Laboratory data

[measured] CsCoF3 (R-3m, hexagonal axes, Z = 9, diffraction): volume of the conventional unit cell = 751.2 Å³, or 16.69 Å³ per atom
[measured] LiC6 (P6/mmm, 7 atoms per cell, in situ neutron powder diffraction): volume of the conventional unit cell = 59.8 Å³, or 8.54 Å³ per atom
[measured] KVF3 (Pm-3m, Z = 1, diffraction): volume of the conventional unit cell = 70.5 Å³, or 14.10 Å³ per atom
[measured] ZnTe (sphalerite, F-43m, 8 atoms per cell): volume of the conventional unit cell = 227.4 Å³, or 28.42 Å³ per atom
[measured] CuCrS2 (rhombohedral, R-3m, hexagonal axes, 12 atoms per cell): volume of the conventional unit cell = 196.2 Å³, or 16.35 Å³ per atom
[measured] Fe3Ge (cubic L1_2 (ε1), Pm-3m, Z = 1): volume of the conventional unit cell = 49.03 Å³, or 12.26 Å³ per atom
[measured] LiCoO2 (layered rhombohedral, R-3m, hexagonal axes, Z = 3, hexagonal setting, powder XRD): volume of the conventional unit cell = 96.51 Å³, or 8.04 Å³ per atom
[measured] Ba7B4Se13 (C2/c, 96 atoms per cell, diffraction): volume of the conventional unit cell = 2765 Å³, or 28.81 Å³ per atom
[measured] YbNi2 (Fd-3m, 24 atoms per cell, diffraction): volume of the conventional unit cell = 357.8 Å³, or 14.91 Å³ per atom
[measured] In2Mo6Te6 (P63/m, 14 atoms per cell): volume of the conventional unit cell = 349 Å³, or 24.93 Å³ per atom
[measured] SnGeS3 (P21/c, Z = 4, diffraction): volume of the conventional unit cell = 489.5 Å³, or 24.47 Å³ per atom
[measured] ZnSb2O6 (P-31m, Z = 1, powder XRD): volume of the conventional unit cell = 103.5 Å³, or 11.50 Å³ per atom
[measured] TbAl2 (Fd-3m, Z = 8, powder): volume of the conventional unit cell = 486.9 Å³, or 20.29 Å³ per atom
[measured] Dy3Cu4Ge4 (Immm, Z = 2, diffraction): volume of the conventional unit cell = 384.5 Å³, or 17.48 Å³ per atom
[measured] InSb2S4Cl (C2/m, 32 atoms per cell, 293 K, diffraction): volume of the conventional unit cell = 778.2 Å³, or 24.32 Å³ per atom
[measured] MgAu (Pm-3m, 2 atoms per cell, diffraction): volume of the conventional unit cell = 34.97 Å³, or 17.48 Å³ per atom